crystal	symmetry	case	theory	remark	result	experiment
lead tin fluoride (PbSnF4)	P21	-	r²SCAN	-	density ρ 6.55 g/cm³; cohesion energy 4.06 eV atom⁻¹	PbSnF4 (tetragonal, P4/nmm): density 6.57 g/cm³ (X-ray density)
Ga8RuU2	P4/mmm	-	r²SCAN	-	E_form -0.43 eV atom⁻¹	-
ordered Ta0.5Nb0.5N	P-6m2	(11-20) facet, 7.3 Å film	GGA-PBEsol	-	workfunction 4.30 eV	-
AgCs2F5	P4/mmm	-	r²SCAN	-	density ρ 4.29 g/cm³; cohesion energy 3.26 eV atom⁻¹	-
Ga4Te2SeS	P3m1	P3m1 order with 12% unlike pairs	rSCAN	doubtful: it includes the strain energy of another functional's geometry	relative energy taking the P3m1 atomic ordering with 25% unlike-species pairs as zero 1.181 meV atom⁻¹	-
FeNiLiO4	Imma	-	r²SCAN	-	maximum local moment m_max 3.84 Bohr magnetons; net magnetization 0.00 T; E(lowest non-FM order) − E(FM) -294 meV per magnetic atom	-
RbSe2	I4/mmm	-	GGA-PBEsol	-	minimum optical phonon frequency ω_min at the Γ point (imaginary modes negative) 54.77 cm⁻¹	-
VMnRh2	Fm-3m	double counting: fixed, kelvin: 600	PBEsol+DMFT at 600 K with a fixed double counting, paramagnetic	-	gap in the paramagnetic DMFT spectral function 0.0 eV; largest persistent on-site moment along one axis in the paramagnetic DMFT solution 3.9 Bohr magnetons; largest DMFT instantaneous local moment m_inst along the spin quantisation axis 3.97 Bohr magnetons	-
6H-SiC	P63mc	+4.5% biaxial strain in the (0001) plane	GGA-PBEsol	-	directionally averaged hole effective mass (harmonic mean) 0.514 m_0; strain energy Es 70.15 meV atom⁻¹; direction-averaged in-plane stress σip (positive for tension) 22.13 GPa	SiC (6H, P63mc): hole mass 1 m_e (p-type, Hall measurements)
AcLaTe	I4/mmm	-	r2SCAN+rVV10	-	density ρ 8.01 g/cm³; formation energy with respect to competing phases 71 meV atom⁻¹; cohesion energy 4.69 eV atom⁻¹; electronic density of states at the Fermi level N(EF) 0.93 per eV per atom	-
ReZrNaH6	F-43m	-	an optimally tuned hybrid (PBE-based, with a spin-orbit correction)	-	computed Eg^dir − Eg (optimally tuned hybrid) 0.29 eV	-
Pt2KP	P4/nmm	-	r²SCAN	-	net magnetic moment μ 0.00 μB/atom	-
PbBaS2	P4/mmm	-	r²SCAN	-	ion-clamped dielectric constant (r²SCAN) 8.47	-
2H-germanium carbide	-	+1% biaxial strain in the (0001) plane	GGA-PBEsol	-	volume per atom 12.2 Å³ per atom	-
CuSrN	Cmcm	-	r²SCAN	-	net magnetic moment μ 0.00 μB/atom	-
KCs2As	P63/mmc	-	r2SCAN+rVV10	-	E_form -0.48 eV atom⁻¹	-
AlSb	F-43m	at 4 GPa	GGA-PBE	-	volume per atom 28.1 Å³ per atom	AlSb (F-43m) at ambient pressure: volume 28.86 Å³/atom (diffraction)
B2NP	P3m1	-	GGA-PBEsol	-	minimum optical phonon frequency ω_min at the Γ point (imaginary modes negative) 267.1 cm⁻¹	-
rock-salt barium selenide	Fm-3m	-	DFT-LDA	-	arithmetic mean of the Voigt and Reuss shear moduli 24.28 GPa; Hill Young's modulus EH 61.61 GPa; elastic stiffness c11 104.8 GPa; elastic stiffness c12 14.17 GPa; elastic stiffness c44 15.57 GPa	-
Au2Cs2ICl5	Cmmm	-	r2SCAN+rVV10	-	net magnetic moment μ 0.00 μB/atom	-
fluorite cadmium fluoride	Fm-3m	-	PBE+D3	-	volume per atom 13.6 Å³ per atom	volume 13.03 Å³/atom (diffraction)
PbTh2	I4/mmm	-	r²SCAN	-	net magnetic moment μ 0.00 μB/atom	-
Ag	Fm-3m	-1.5% biaxial strain in the (001) plane	GGA-PBE	-	volume per atom 17.7 Å³ per atom	unstrained Ag (Fm-3m): volume 16.87 Å³/atom (diffraction)
Cd2SnO4	Pbam	-	r2SCAN+rVV10 with independent particles and HSE06's gap, at long wavelengths	-	long-wavelength birefringence in the independent-particle approximation 0.017; n(0) (IPA) 2.07	-